{"formula": "Fe4Pt3Pd2", "sg": "C2/m, monoclinic", "xc": "EAM (force field)", "atomic volume [Å³/atom]": 13.1}
{"formula": "MgCdSi2AsP3", "sg": "P1", "xc": "r²SCAN", "atomic volume [Å³/atom]": 21.6}
{"formula": "BaPd5Ga2", "sg": "Immm", "xc": "GGA-PBEsol", "atomic volume [Å³/atom]": 18.0}
{"formula": "Fe2(SO4)3", "sg": "P21/c", "xc": "r²SCAN+U", "atomic volume [Å³/atom]": 12.3, "lab value": "volume 11.60 Å³/atom (diffraction)"}
{"formula": "N", "sg": "C2221, orthorhombic", "case": "under 1 GPa pressure", "xc": "PBEsol+D3", "remark": "doubtful: it relaxed to a cell whose proportions differ from the given one's by over 8%", "atomic volume [Å³/atom]": 16.2}
{"formula": "LaMg5Ir2", "sg": "Immm, orthorhombic", "xc": "r²SCAN", "atomic volume [Å³/atom]": 21.2}
{"formula": "TiRh2Al3", "sg": "P4/mmm, tetragonal", "xc": "HSE", "atomic volume [Å³/atom]": 14.1}
{"formula": "VPO5", "sg": "P42/mbc, tetragonal", "case": "uniaxial strain ∥ [001]: -1%", "xc": "GGA-PBEsol", "atomic volume [Å³/atom]": 13.1, "lab value": "unstrained VPO5 (Pnma): volume 11.87 Å³/atom (diffraction)"}
{"formula": "Ga5N3S3", "sg": "Pmm2, orthorhombic", "xc": "PET-OMAD-S (machine-learned potential)", "atomic volume [Å³/atom]": 14.9}
{"formula": "NbMnFeAl", "sg": "F-43m, cubic", "xc": "r²SCAN", "atomic volume [Å³/atom]": 14.5}
{"formula": "Ni0.254Al0.746", "sg": "Fm-3m", "case": "random alloy", "xc": "r²SCAN", "atomic volume [Å³/atom]": 13.8}
{"formula": "CuMgO2", "sg": "I41/amd, tetragonal", "xc": "r²SCAN", "atomic volume [Å³/atom]": 9.7}
{"formula": "La2FeSn2", "sg": "C2/m, monoclinic", "xc": "r²SCAN", "atomic volume [Å³/atom]": 27.8}
{"formula": "Fe4O5", "sg": "Cmcm, orthorhombic", "xc": "revPBE", "atomic volume [Å³/atom]": 10.2, "lab value": "volume 9.94 Å³/atom (diffraction)"}
{"formula": "Cu2HgSiSe2Te2", "sg": "Fmm2", "xc": "r²SCAN", "atomic volume [Å³/atom]": 25.3}
{"formula": "sulvanite-type Cu3TaS4", "sg": "P-43m, cubic", "xc": "r²SCAN", "atomic volume [Å³/atom]": 20.7}
{"formula": "EuCd2P2", "sg": "P-3m1, trigonal", "xc": "HSE", "atomic volume [Å³/atom]": 23.6}
{"formula": "Ag2P2Se7", "sg": "C2/m", "xc": "MACE-MPA-0 (machine-learned potential)", "atomic volume [Å³/atom]": 26.9}
{"formula": "Cs2AlCl5", "sg": "I4mm, tetragonal", "xc": "r²SCAN+D4", "atomic volume [Å³/atom]": 33.7}
{"formula": "TaNb5Ru2", "sg": "I4/mmm", "xc": "r²SCAN", "atomic volume [Å³/atom]": 16.7}
{"formula": "TiGeO4", "sg": "I-4m2, tetragonal", "case": "ε_biax = +2.4% in the (001) plane", "xc": "rigid-ion Morse (force field)", "atomic volume [Å³/atom]": 11.0}
{"formula": "Ag2SnTeS2", "sg": "Cmc21, orthorhombic", "xc": "r²SCAN+rVV10", "atomic volume [Å³/atom]": 26.7}
{"formula": "ordered Mg0.2Hg0.8Se0.2Te0.8", "sg": "Imm2, orthorhombic", "xc": "r²SCAN+rVV10", "atomic volume [Å³/atom]": 33.0}
{"formula": "HgPb2SnS4", "sg": "Cmmm, orthorhombic", "xc": "r²SCAN", "atomic volume [Å³/atom]": 24.8}